Simulation summary

compound  symmetry  case  method  volume [Å³/atom]  lab value
Tb3Al  Pm-3m  -  r²SCAN  26.9  -
Pt2Mo-type MoNi2  Immm  -  HSE06  11.9  -
NaI2  C2/c  -  r2SCAN+rVV10  36.7  -
tetragonal Cs$_2$HfBr$_5$I  I4mm  -2% (110) biaxial strain  r²SCAN  37.5  -
Mg4HgCd2ZnSb16  I222  -  r2SCAN+rVV10  30.6  -
B2 SrCd  -  -  r²SCAN  33.0  volume 32.07 Å³/atom (diffraction)
orthorhombic Sr$_2$TcO$_3$N  Cmcm  -  r²SCAN  13.8  -
trigonal Cs$_2$Li$_3$Lu$_9$O$_{16}$  P-3m1  -  r²SCAN  15.6  -
monoclinic NbCo  P2/m  -  SCAN  13.8  -
BaIr2BP  I4mm  -  SevenNet-l3i5 (machine-learned potential)  19.0  -
Ba2Mn2Rh2As3P  C2  at 4.5 GPa  r²SCAN  19.4  -
hexagonal LaAu$_6$Ga$_4$  P-6m2  -  r²SCAN  18.7  -
triclinic Ni$_3$(AsO$_4$)$_2$  P-1  -  r2SCAN+U  10.8  Ni3(AsO4)2 (Cmce): volume 10.51 Å³/atom (diffraction)
tetragonal KMgBi  P4/nmm  -  r²SCAN  33.6  -
SrMgTi2SnO8  Cm  -  r²SCAN  12.6  -
monoclinic TaAlSi  P2$_1$/m  -0.75% (010) biaxial strain  PBEsol  15.2  -
hexagonal Au$_2$Ga$_2$Sb  P6$_3$/mmc  -  r²SCAN  21.0  -
CuAuTe3  C2/c  -  r²SCAN  28.6  -
bixbyite Y$_2$O$_3$  -  -  HSE06  14.8  volume 14.89 Å³/atom (diffraction)
trigonal SnGe$_2$Si$_3$  P-3m1  -  r²SCAN  23.2  -
tetragonal La$_2$GeWO$_8$  I-4  -  r²SCAN  13.7  -
tetragonal MgZnGeO$_4$  P4$_1$22  -  r²SCAN  10.2  -
cubic MgZrIrTl  F-43m  -  SCAN  17.8  -
orthorhombic Cu$_2$ZnPbS$_2$Se$_2$  Fmm2  -  PET-MAD-S 1.6 (machine-learned potential)  22.3  -